{"compound": "Ca2MgPd2", "space_group": "#71", "method": "DFT-r2SCAN", "isochoric heat capacity (50 K) [J/(mol K)]": 45.0, "isochoric heat capacity (100 K) [J/(mol K)]": 87.5, "isochoric heat capacity (200 K) [J/(mol K)]": 112.5, "isochoric heat capacity (298 K) [J/(mol K)]": 119.0, "isochoric heat capacity (600 K) [J/(mol K)]": 123.0, "isochoric heat capacity (1000 K) [J/(mol K)]": 124.0}
{"compound": "Pt5Ga3", "space_group": "Cmmm", "method": "DFT-r2SCAN", "energy above hull [meV/atom]": 23, "cohesive energy [eV/atom]": 5.20, "states at Fermi level [per eV per atom]": 0.31, "unenhanced Sommerfeld coefficient [mJ/(mol K²)]": 5.92, "density [g/cm³]": 16.54, "formation energy with spin-orbit coupling [eV/atom]": -0.549}
{"compound": "Mo2CrMn3", "space_group": "#166", "method": "PBEsol+DMFT", "electronic heat capacity coefficient γ [mJ/(mol K²)]": 35.718}
{"compound": "Y6Ge2Te3Se", "space_group": "#12", "method": "r²SCAN+rVV10", "energy above hull [meV/atom]": 7, "cohesive energy [eV/atom]": 5.30, "states at Fermi level [per eV per atom]": 0.33, "unenhanced Sommerfeld coefficient [mJ/(mol K²)]": 9.4, "density [g/cm³]": 5.85, "formation energy with spin-orbit coupling [eV/atom]": -1.594}
{"compound": "bixbyite scandium(III) oxide (Sc2O3)", "method": "DFT-r2SCAN", "volume at 300 K [Å³/atom]": 12.02, "density at 300 K [g/cm³]": 3.81, "static bulk modulus [GPa]": 182, "bulk modulus at 0 K [GPa]": 177, "bulk modulus at 300 K [GPa]": 175, "heat capacity at constant pressure at 300 K [J/(mol K)]": 95.5, "measured": "volume 11.89 Å³/atom (296 K, diffraction), density 3.864 g/cm³ (cubic, 298 K), bulk modulus 189 GPa (powder, equation of state), heat capacity 22.52 cal/(mol K) (298 K)"}
{"compound": "Ca2Mg3In2", "space_group": "C2/m", "method": "DFT-r2SCAN", "energy above hull [meV/atom]": 62, "cohesive energy [eV/atom]": 2.31, "states at Fermi level [per eV per atom]": 0.39, "unenhanced Sommerfeld coefficient [mJ/(mol K²)]": 6.51, "density [g/cm³]": 3.28}
{"compound": "Si0.5B0.22Mg0.18Al0.1O1.207N0.302 glass", "method": "r²SCAN+rVV10", "remark": "a learned potential made the glass", "vibrational entropy at 300 K [k_B per atom]": 1.60, "zero-point energy [meV/atom]": 105}
{"compound": "Sc5P4Se", "space_group": "#87", "method": "DFT-r2SCAN", "energy above hull [meV/atom]": 4, "cohesive energy [eV/atom]": 5.40, "states at Fermi level [per eV per atom]": 0.20, "unenhanced Sommerfeld coefficient [mJ/(mol K²)]": 4.7, "density [g/cm³]": 3.72}
{"compound": "Ca2Cu3Si", "space_group": "#8", "method": "DFT-r2SCAN", "energy above hull [meV/atom]": 48, "cohesive energy [eV/atom]": 3.68, "states at Fermi level [per eV per atom]": 0.44, "unenhanced Sommerfeld coefficient [mJ/(mol K²)]": 6.18, "density [g/cm³]": 4.52}
{"compound": "Ni2Rh5", "space_group": "#139", "method": "DFT-r2SCAN", "energy above hull [meV/atom]": 31, "cohesive energy [eV/atom]": 5.19, "states at Fermi level [per eV per atom]": 1.23, "unenhanced Sommerfeld coefficient [mJ/(mol K²)]": 20.30, "density [g/cm³]": 11.58}
{"compound": "La4As3", "space_group": "I-43d", "method": "r²SCAN+rVV10", "energy above hull [meV/atom]": 21, "cohesive energy [eV/atom]": 5.28, "states at Fermi level [per eV per atom]": 1.05, "unenhanced Sommerfeld coefficient [mJ/(mol K²)]": 17.43, "density [g/cm³]": 6.70}
{"compound": "ZnSiP", "space_group": "#8", "method": "r²SCAN+rVV10", "isochoric heat capacity (50 K) [J/(mol K)]": 17.1, "isochoric heat capacity (100 K) [J/(mol K)]": 33.6, "isochoric heat capacity (200 K) [J/(mol K)]": 55.2, "isochoric heat capacity (298 K) [J/(mol K)]": 64.2, "isochoric heat capacity (600 K) [J/(mol K)]": 72.0, "isochoric heat capacity (1000 K) [J/(mol K)]": 73.8}
{"compound": "beta-tungsten silicide (WSi2)", "method": "DFT-r2SCAN", "volume at 300 K [Å³/atom]": 13.45, "density at 300 K [g/cm³]": 9.88, "static bulk modulus [GPa]": 237, "bulk modulus at 0 K [GPa]": 233, "bulk modulus at 300 K [GPa]": 230, "heat capacity at constant pressure at 300 K [J/(mol K)]": 64.8, "measured": "density 10.12 g/cm³ (CrSi2 type (C40), X-ray density); WSi2 (I4/mmm): volume 13.48 Å³/atom (diffraction); WSi2 (I4/mmm): bulk modulus 222 GPa, heat capacity 64.27 J/(mol K) (298.15 K)"}
{"compound": "La2Pt4AuGe3", "space_group": "#115", "method": "DFT-r2SCAN", "energy above hull [meV/atom]": 60, "cohesive energy [eV/atom]": 5.49, "states at Fermi level [per eV per atom]": 0.45, "unenhanced Sommerfeld coefficient [mJ/(mol K²)]": 10.7, "density [g/cm³]": 12.26, "formation energy with spin-orbit coupling [eV/atom]": -0.912}
{"compound": "Y2CoAs", "space_group": "#38", "method": "DFT-r2SCAN", "energy above hull [meV/atom]": 97, "cohesive energy [eV/atom]": 4.83, "states at Fermi level [per eV per atom]": 0.39, "unenhanced Sommerfeld coefficient [mJ/(mol K²)]": 3.64, "density [g/cm³]": 5.98}
{"compound": "CeAg3F8", "space_group": "#166", "method": "DFT-r2SCAN", "energy above hull [meV/atom]": 21, "cohesive energy [eV/atom]": 4.02, "states at Fermi level [per eV per atom]": 0.60, "unenhanced Sommerfeld coefficient [mJ/(mol K²)]": 17.0, "density [g/cm³]": 5.94}
{"compound": "SrIr6In6", "space_group": "Immm", "method": "DFT-r2SCAN", "energy above hull [meV/atom]": 46, "cohesive energy [eV/atom]": 4.78, "states at Fermi level [per eV per atom]": 0.73, "unenhanced Sommerfeld coefficient [mJ/(mol K²)]": 22.4, "density [g/cm³]": 13.13, "formation energy with spin-orbit coupling [eV/atom]": -0.249}
{"compound": "CuAg2Zn4", "space_group": "P1", "method": "DFT-r2SCAN", "energy above hull [meV/atom]": 50, "cohesive energy [eV/atom]": 2.25, "states at Fermi level [per eV per atom]": 0.24, "unenhanced Sommerfeld coefficient [mJ/(mol K²)]": 3.92, "density [g/cm³]": 8.80}
{"compound": "(Ta2O5)0.449(ZrO2)0.391(SiO2)0.087(BaO)0.072 glass", "method": "r²SCAN+rVV10", "remark": "a learned potential made the glass", "vibrational entropy at 300 K [k_B per atom]": 2.43, "zero-point energy [meV/atom]": 71.7}
{"compound": "LaMn5P3", "space_group": "#63", "method": "DFT-r2SCAN", "energy above hull [meV/atom]": 41, "cohesive energy [eV/atom]": 4.09, "states at Fermi level [per eV per atom]": 0.41, "unenhanced Sommerfeld coefficient [mJ/(mol K²)]": 8.73, "density [g/cm³]": 6.01}
{"compound": "Ru2AlSi", "space_group": "#123", "system": "(110)-oriented surface, film 4.1 angstroms in thickness", "method": "PBEsol+DMFT", "electronic heat capacity coefficient γ [mJ/(mol K²)]": 10.560}
{"compound": "Mg6Sb5", "space_group": "#167", "method": "r²SCAN+rVV10", "energy above hull [meV/atom]": 103, "cohesive energy [eV/atom]": 2.61, "states at Fermi level [per eV per atom]": 0.60, "unenhanced Sommerfeld coefficient [mJ/(mol K²)]": 15.6, "density [g/cm³]": 4.05, "formation energy with spin-orbit coupling [eV/atom]": -0.349}
{"compound": "Y3Cu4Sn2Si2", "space_group": "#71", "method": "DFT-r2SCAN", "energy above hull [meV/atom]": 17, "cohesive energy [eV/atom]": 4.62, "states at Fermi level [per eV per atom]": 0.21, "unenhanced Sommerfeld coefficient [mJ/(mol K²)]": 5.5, "density [g/cm³]": 6.60, "formation energy with spin-orbit coupling [eV/atom]": -0.642}
{"compound": "Mg2Au9Zn3", "space_group": "C222", "method": "DFT-r2SCAN", "energy above hull [meV/atom]": 66, "cohesive energy [eV/atom]": 3.03, "states at Fermi level [per eV per atom]": 0.27, "unenhanced Sommerfeld coefficient [mJ/(mol K²)]": 9.1, "density [g/cm³]": 13.56, "formation energy with spin-orbit coupling [eV/atom]": -0.275}
{"compound": "Ca3Ir4Si4", "space_group": "#217", "method": "DFT-r2SCAN", "vibrational entropy (50 K) [J/(mol K)]": 33, "vibrational entropy (100 K) [J/(mol K)]": 108, "vibrational entropy (200 K) [J/(mol K)]": 238, "vibrational entropy (298 K) [J/(mol K)]": 331, "vibrational entropy (600 K) [J/(mol K)]": 513, "vibrational entropy (1000 K) [J/(mol K)]": 650}
{"compound": "Sn4AsTe7", "space_group": "#164", "method": "r²SCAN+rVV10", "energy above hull [meV/atom]": 8, "cohesive energy [eV/atom]": 3.06, "states at Fermi level [per eV per atom]": 0.39, "unenhanced Sommerfeld coefficient [mJ/(mol K²)]": 10.9, "density [g/cm³]": 6.44, "formation energy with spin-orbit coupling [eV/atom]": -0.184}
{"compound": "Rh2PdZn3", "space_group": "#65", "method": "DFT-r2SCAN", "energy above hull [meV/atom]": 1, "cohesive energy [eV/atom]": 3.75, "states at Fermi level [per eV per atom]": 0.38, "unenhanced Sommerfeld coefficient [mJ/(mol K²)]": 5.40, "density [g/cm³]": 10.45}
{"compound": "Ga(CO3)F", "space_group": "#62", "method": "PET-MAD, harmonic, on a structure that the potential relaxed and DFT didn't", "ratio of the lowest phonon gap's upper edge to its lower (1 if there is no gap) by a learned potential": 1.43, "zero-point energy by a learned potential [meV per atom]": 99.7, "vibrational entropy at 298 K by a learned potential [J/(mol K)]": 96.6}
{"compound": "IrNi", "space_group": "#123", "method": "PET-OMAD-S (machine-learned potential)", "lowest optical phonon at the zone centre (negative if imaginary) [cm⁻¹]": 195.3, "mean linear thermal expansion coefficient at 300 K [10⁻⁶/K]": 8.128, "thermal expansion coefficient across the c axis at 300 K [10⁻⁶/K]": 6.386, "thermal expansion coefficient along the c axis at 300 K [10⁻⁶/K]": 11.61, "mean Grüneisen parameter at 300 K": 2.150, "heat capacity at constant pressure at 300 K [J/(mol K)]": 47.60}
{"compound": "Nd3Ru2Ge2", "space_group": "#57", "method": "DFT-r2SCAN", "energy above hull [meV/atom]": 0.0, "states at Fermi level [per eV per atom]": 0.35, "unenhanced Sommerfeld coefficient [mJ/(mol K²)]": 5.74, "density [g/cm³]": 8.34}
{"compound": "X1-yttrium monosilicate (Y2SiO5)", "method": "DFT-r2SCAN", "vibrational entropy (50 K) [J/(mol K)]": 7.2, "vibrational entropy (100 K) [J/(mol K)]": 32.0, "vibrational entropy (200 K) [J/(mol K)]": 90.4, "vibrational entropy (298 K) [J/(mol K)]": 142.4, "vibrational entropy (600 K) [J/(mol K)]": 256.8, "vibrational entropy (1000 K) [J/(mol K)]": 352.0}
{"compound": "TiTe (titanium(II) telluride)", "space_group": "#129", "system": "freestanding sheet, 2L", "method": "PBEsol+DMFT", "electronic heat capacity coefficient γ [mJ/(mol K²)]": 4.776}